Calculated properties

DFT (r2SCAN) predicts that InGeTaO6 in P42nm, No. 102 has a bulk modulus B0 of 226 GPa.

DFT (r2SCAN) gives Ti4TaCu3 in P4/mmm a V/N of 15.1 Å³/atom.

SevenNet-l3i5 (machine-learned potential) predicts that pyrochlore In2Ir2O7 has a heat of formation of -1.16 eV per atom.

DFT (r2SCAN) gives SrTaRh2 in P4/mmm, No. 123 a nearest-neighbour bond length d(Ta–Rh) of 2.68 Å and a Sr–Sr nearest-neighbor distance of 3.20 Å.

r2SCAN+rVV10 with HSE06 band edges gives F on the Se site in bulk Janus 3R-molybdenum sulfoselenide (at the defect's most favorable μ limit) a formation energy with the Fermi level at midgap of 1.35 eV.

DFT-PBEsol predicts that paratellurite (tellurium(IV) oxide) (remark: without LO-TO splitting) has an ω_max(Γ) of 723 cm^-1. In the lab, it shows a highest zone-centre phonon of 784 cm⁻¹ (alpha-TeO2 tetragonal, single crystal, polarized Raman).

r2SCAN+rVV10 predicts that Pmc21 ScAlN2(010) [wurtzite (10-10)] on Amm2 KNbO3(010), fit 2 has a work of separation (WoS) of 1.34 J m⁻², a shortest interfacial contact distance of 1.88 Å and an interface dipole (ID) of -1.08 eV.

DFT (r2SCAN) gives AgCo2S4 in Fd-3m, No. 227 a single-crystal elastic constant C11 of 150 GPa, a single-crystal elastic constant C12 of 92.2 GPa and a single-crystal elastic constant C44 of 31.1 GPa.

HSE06 + SOC predicts that holes in ZnWO4 in C2/c has a Seebeck coefficient at 300 K and a carrier concentration of 1e+18 cm⁻³ of 630 μV/K, a Seebeck coefficient at 300 K and a carrier concentration of 1e+19 cm⁻³ of 432 μV/K, a Seebeck coefficient at 300 K and a carrier concentration of 1e+20 cm⁻³ of 241 μV/K and a Seebeck coefficient at 300 K and a carrier concentration of 1e+21 cm⁻³ of 87 μV/K.

PET-OMat-S (machine-learned potential) gives CaNbO2 in R-3m a bulk modulus B0 of 175 GPa.

DFT (r2SCAN) gives BaCeO3 in Imma a bulk modulus B0 of 119 GPa.

DFT-PBEsol predicts that γ-tungstic oxide (+2% [010] uniaxial strain) (remark: doubtful: the cells may differ in a second way, such as a distortion that only some of them made, so their differences needn't come from the stated change) has a unit-cell parameter a of 7.636 Å, a lattice constant c of 10.74 Å, a smallest first-neighbour distance of tungsten of 1.789 Å, a longest W–X distance (X = first-shell neighbor) of 2.067 Å and an average lateral strain of -0.669 %. In the lab, WO3 (monoclinic, P21/c) shows a = 7.297, b = 7.528, c = 7.68 Å (powder, P21/n setting, XRD Rietveld refinement, on the paper's own axes).

DFT (r2SCAN) gives TlCaSeCl in R3m, No. 160 a r2SCAN gap without SOC of 2.77 eV.

r2SCAN+rVV10 predicts that the NaO (0001) [P-62m]/HfS2 (0001) [P-3m1] interface has a work of separation (WoS) of 0.374 J m⁻², a shortest interfacial contact distance of 2.77 Å and an interface dipole (ID) of -1.73 eV.

r2SCAN + SOC gives BaLaAuTeSe2 in Cmcm, No. 63 a r2SCAN+SOC band gap of 1.37 eV.

DFT (r2SCAN) gives the (010) surface of Er2Co2Sn in Cmmm (remark: on the Er side of (010), next to Co and Er) an E_ads(dissociated H2, adjacent fragments, r2SCAN) of -1.78 eV.